Simulation summary

[r2SCAN meta-GGA] LaNi3Au2 (space group P6/mmm): saturation magnetic polarisation Js = 0.026 T, spin polarisation P(EF) = -34 %
[r2SCAN meta-GGA] CuAl (space group Cmcm): unscreened plasma frequency = 8.07 eV, RMS Fermi velocity = 11.8 ×10⁵ m/s, ρλ = 9.16 ×10⁻¹⁶ Ω m², smallest intraband plasma frequency = 6.68 eV, max. plasma freq. = 8.82 eV, figure of merit ρλ along the optimal transport axis = 7.69 ×10⁻¹⁶ Ω m²
[r2SCAN+rVV10] KNa2PuBr6 (space group R3): net magnetic moment μ = 0.50 μB/atom
[DFT (PBEsol)] In4Pb (space group P-3m1): compression modulus = 44 GPa
[r2SCAN+rVV10] Cd5SeS4 (space group R3m): per cent change in a-axis length for a unit-cell volume change of 1 per cent = 0.34, per cent change in c-axis length for a unit-cell volume change of 1 per cent = 0.33
[r2SCAN meta-GGA] kappa-Na2Si2O5: mean atomic volume = 12.9 A^3/atom [observed: volume 13.07 Å³/atom (diffraction)]
[r2SCAN meta-GGA] RuOsIr4Zn2Ga4Ge4 (space group Pnn2): shear modulus = 86 GPa, E = 222 GPa
[DFT (PBEsol)] Nb2Co3 (space group I4/mmm), cell parameters taken from Nb2Ru3: D(E) averaged from about 0.2 eV below to about 0.2 eV above EF = 0.909 states/eV per atom, spin polarisation of the electronic states near the Fermi level = 17.79 %, maximum local spin moment = 1.447 Bohr magnetons
[r2SCAN meta-GGA] MnRh5Ga4 (space group P4/mmm): average imaginary part of the interband relative permittivity (800–2500 nm) = 25
[HSE06 hybrid DFT] ZnSnSb1.792P0.208 (space group I-42d), random substitutional alloy: calculated electronic band gap Eg with SOC included = 0.40 eV, calculated bandgap bowing coefficient b = 1.35 eV, Eg bowing b including spin-orbit effects = 1.19 eV
[r2SCAN meta-GGA] KBa3IrO6 (space group R-3c): mean atomic volume = 16.9 A^3/atom
[r2SCAN+rVV10] NiMnTe2 (space group P2_1/c): unscreened plasma frequency = 1.90 eV, RMS Fermi velocity = 2.74 ×10⁵ m/s, ρλ = 39.6 ×10⁻¹⁶ Ω m², smallest intraband plasma frequency = 1.41 eV, max. plasma freq. = 2.23 eV, figure of merit ρλ along the optimal transport axis = 31.2 ×10⁻¹⁶ Ω m²